Computed values

compound; space group; case; experiment; method; remark; result
SrSnS3; Pnma; La on Sr's site, in the growth that favours it most; -; r2SCAN with HSE06 band edges; -; "formation energy with Fermi level at valence band top (charge +1) -1.06 eV; formation energy with Fermi level at valence band top (charge 0) 0.52 eV"
Sr2ScNbO6; C2/m; electrons; -; HSE06 with spin–orbit coupling; -; highest power factor over relaxation time (with a coefficient of at least 100 microvolt per K, 300 K) 22 ×10¹⁰ W/(m K² s)
CsZn4P3; P4/mmm; -; -; r2SCAN+rVV10; -; "density 4.82 g/cm³; energy above competing phases -50 meV/atom; cohesive energy 2.68 eV/atom"
hexagonal diamond Si; P63/mmc; -; "band gap = 1.2 eV (4-layer polytype, optical transmission); Si (diamond, Fd-3m): smallest direct gap = 3.4 eV (approximate)"; HSE06; -; "calculated least direct gap 1.69 eV; calculated band gap with spin-orbit coupling 0.95 eV"
KAcTeSe; R3m; -; -; r2SCAN+rVV10; -; "mean Bader basin volume (K) 22.6 Å³; mean Bader basin volume (Ac) 27.0 Å³; mean Bader basin volume (Te) 54.0 Å³; mean Bader basin volume (Se) 45.3 Å³"
K4CaPu3O12; Im-3m; -; -; r2SCAN+U; -; "field gradient Vzz (K) 1.16 ×10²¹ V/m²; field gradient's asymmetry (K) 0.49; quadrupole coupling size (K) 1.70 MHz; highest NQR line (K) 0.881 MHz; field gradient Vzz (Ca) -0.036 ×10²¹ V/m²; field gradient's asymmetry (Ca) 0.00"
Sr5Mn5O13; P4/m; -; -; r2SCAN+U; -; "Neel temperature 230 K; mean field temperature 479 K; Curie Weiss temperature 170 K"
La6FeIn2; I4/mmm; -; -; r2SCAN; -; "nearest neighbours (La–Fe) 2.51 Å; nearest neighbours (La–In) 3.67 Å"
BaCN2 (barium cyanamide); R-3m; -1% biaxial strain in the (0001) plane; -; LC-ωPBE; -; calculated smallest direct gap 10.29 eV
orthorhombic Ca2SnO4(101)/cubic GaP(110) heterostructure; -; -; -; r2SCAN+rVV10 with HSE06 band edges; -; "valence offset (film less substrate) -2.20 eV; conduction offset (film less substrate) 0.0647 eV"
BiSb (bismuth antimonide); Pmma; -; -; r2SCAN+D4; -; volume 34 Å³/atom
CoRuSi3; P-4c2; -; -; r2SCAN; -; volume 13 Å³/atom
Zr3Cu2; I4/mmm; -; -; rVV10; -; formation energy -0.1 eV/atom
HoNiGe3; Cmmm; -; -; r2SCAN; -; "shear modulus 67 GPa; Young's modulus 168 GPa"
rutile tin dioxide; -; Li replacing Sn, in the growth that favours it most; -; r2SCAN with HSE06 band edges; further charges may be stable; formation energy with Fermi level in mid gap 6.18 eV
Pd7Au3; C2/m; -; -; EAM (force field); -; lowest optical phonon at the zone centre (negative if imaginary) 55.79 cm⁻¹